First-principles data

orthorhombic La$_{2}$TiO$_{5}$, Nb substituting for Ti by r2SCAN with HSE06 band edges => emission width at 300 K (hole capture at charge 0) 0.65 eV
Ca2BiSbO6 (R3) by r2SCAN meta-GGA => electron Frohlich coupling 2.11, electron polaron binding 137 meV, electron polaron mass 1.0 m_e, hole Frohlich coupling 4.08, hole polaron binding 273 meV
trigonal RhPBr$_{2}$ (P3m1, trigonal) by r2SCAN+rVV10 => calculated band gap 1.27 eV
A-site-ordered perovskite SrCu$_{3}$Fe$_{4}$O$_{12}$, (110)-oriented surface, terminated by 2 O over O by r2SCAN meta-GGA => work function 5.53 eV
monoclinic C$_{6}$H$_{15}$N$_{3}$O$_{7}$ (C2/c, monoclinic) by r2SCAN+rVV10 => electrons per atom (filled shells, N 2p) 3.3, band centre from the valence band top (filled shells, N 2p) -7.30 eV
saltonseaite (K3NaMnCl6) (R-3c) by r2SCAN+U+rVV10 => vibrational free energy (50 K) 25 meV/atom, vibrational free energy (100 K) 20 meV/atom, vibrational free energy (200 K) -2 meV/atom, vibrational free energy (298 K) -36 meV/atom, vibrational free energy (600 K) -183 meV/atom, vibrational free energy (1000 K) -438 meV/atom
Pt3CuAs8 (R-3) by r2SCAN meta-GGA => states at Fermi level with spin-orbit coupling 0.32 per eV per atom
GaP$_{0.891}$As$_{0.109}$ (F$\bar{4}$3m, cubic), random-alloy phase by HSE06 hybrid DFT => gaps to the conduction edge at other points (L) 2.40 eV, gaps to the conduction edge at other points (near k = (0.35, 0.35, 0.35)) 2.61 eV
hexagonal SrPd$_{3}$Au$_{2}$ (P6/mmm, hexagonal) by HSE06 hybrid DFT => calculated band gap 0.00 eV
cubic PdAl$_{2}$ (Fm$\bar{3}$m, cubic), neutral Al vacancy, Al-rich by r2SCAN meta-GGA => formation energy 2.04 eV
C17H12N2O (P-1) by r2SCAN+rVV10 => formation energy 0.04 eV/atom
Bi-I, uniaxially strained by -1.5% along [1$\bar{1}$00] by BEEF-vdW => volume 38.7 Å³/atom [observed: unstrained Bi (R-3m): volume = 34.99 Å³/atom (4 K, diffraction)]
triclinic C$_{15}$H$_{16}$O$_{4}$S (P$\bar{1}$, triclinic) by HSE06 hybrid DFT => calculated band gap 4.05 eV
cubic NiBi$_{3}$ (Im$\bar{3}$, cubic) by r2SCAN+rVV10 => mean Bader basin volume (Ni) 14.8 Å³, mean Bader basin volume (Bi) 31.1 Å³
tetragonal Ba$_{4}$Mg$_{3}$ (I4/mmm, tetragonal) by r2SCAN meta-GGA => bulk modulus 13 GPa
monoclinic AgCrF$_{7}$ (C2/m, monoclinic) by r2SCAN+U+rVV10 (remark: the magnetic order is undecided) => largest atomic moment 0.87 μB, magnetisation 0.09 T
Ta3Mn3Ir3Al2Tl (Imm2), -2.25% biaxial strain in the (001) plane, other dimensions held by PET-OMat-S (machine-learned potential) => energy relative to the unstrained cell 25.03 meV/atom, mean in-plane stress, positive in tension -12.67 GPa
Sr$_{0.5}$Ca$_{0.5}$Hf$_{0.5}$Sn$_{0.5}$O$_{3}$/CaSnO$_{3}$ heterojunction on Sr$_{0.5}$Ca$_{0.5}$Hf$_{0.5}$Sn$_{0.5}$O$_{3}$(001) by a dielectric-dependent hybrid+SOC (remark: this method failed a lab check: barrier for electrons) => electron barrier from the first layer into the second -2.117 eV
AcSI (R-3m) by r2SCAN+rVV10 => field gradient Vzz (I) -2.20 ×10²¹ V/m², field gradient's asymmetry (I) 0.00, quadrupole coupling size (I) 36.6 MHz, highest NQR line (I) 11.0 MHz
tetragonal BeCdGe$_{2}$As$_{4}$ (I$\bar{4}$, tetragonal) by r2SCAN meta-GGA => elastic constant (C11) 107 GPa, elastic constant (C12) 48.0 GPa, elastic constant (C13) 48.8 GPa, elastic constant (C33) 108 GPa, elastic constant (C44) 53.0 GPa, elastic constant (C66) 51.8 GPa
rhombohedral SrHgS$_{2}$ (R$\bar{3}$m, rhombohedral) by HSE06 hybrid DFT => calculated band gap 3.22 eV
orthorhombic Fe$_{3}$V$_{2}$O$_{8}$(AsO$_{4}$) (Cmcm, orthorhombic), (010)-oriented surface by r2SCAN+U => surface energy 0.65 J/m2
Cs3KO6Rb2 (Imm2, no. 44) by r2SCAN meta-GGA => hole mass (harmonic mean over directions) 1.983 m_e
orthorhombic MgAl$_{2}$GeN$_{4}$ (Pmn2$_{1}$, orthorhombic), temperature: 300, bands: hse06, carriers: holes, doping: 19 by strained cells' levels (r2SCAN, without spin-orbit coupling) => holes' deformation potential 4.0 eV
PrMg$_{2}$(111) (Fd$\bar{3}$m) on top of ZrB$_{12}$(111) (Fm$\bar{3}$m) by r2SCAN+rVV10 => work of separation 4.34 J/m², shortest distance across 2.33 Å
C6H4KN3O3S (P212121) by r2SCAN+rVV10 => mean Bader charge (K) 0.90 e, mean Bader charge (C) 0.01 e, mean Bader charge (O) -1.42 e, mean Bader charge (N) -0.16 e, mean Bader charge (H) 0.09 e, mean Bader charge (S) 3.42 e
triclinic C$_{14}$H$_{14}$CdN$_{2}$O$_{5}$ (P$\bar{1}$, triclinic) by r2SCAN+rVV10 => elastic constant (C24) -14.7 GPa, elastic constant (C25) -6.6 GPa, elastic constant (C26) -1.0 GPa, elastic constant (C34) -13.0 GPa, elastic constant (C35) -4.2 GPa, elastic constant (C36) 1.5 GPa
ZnGeN$_{2}$(010) (Pna2$_{1}$) on top of AlP(110) (F$\bar{4}$3m) by r2SCAN+rVV10 => work of separation 1.77 J/m², shortest distance across 1.76 Å, interface dipole -0.37 eV
TaPt5 (Cmmm) by r2SCAN meta-GGA (remark: metallic, and in good metals electrons carry most of the heat) => bulk over shear modulus 2.99, longitudinal sound speed 4.33 km/s, transverse sound speed 2.08 km/s, mean sound speed 2.34 km/s, Debye temperature 279 K, minimum lattice thermal conductivity 0.76 W/(m K)
monoclinic AgInTeSe (Cc, monoclinic), Te antisite on the Se site, defect formation energy minimized over growth conditions by r2SCAN+rVV10 with HSE06 band edges => formation energy with Fermi level at valence band top (charge 0) 0.03 eV
cubic AcP (Fm$\bar{3}$m, cubic) by r2SCAN meta-GGA => magnetic moment 0.00 μB/atom
triclinic Na$_{2}$AgCdBr$_{6}$ (P1, triclinic) by r2SCAN+rVV10 => electrons per atom (filled shells, Ag 4d) 9.6, band centre from the valence band top (filled shells, Ag 4d) -3.23 eV, electrons per atom (filled shells, Cd 4d) 10, band centre from the valence band top (filled shells, Cd 4d) -7.52 eV, electrons per atom (filled shells, Br 4p) 5.6, band centre from the valence band top (filled shells, Br 4p) -1.68 eV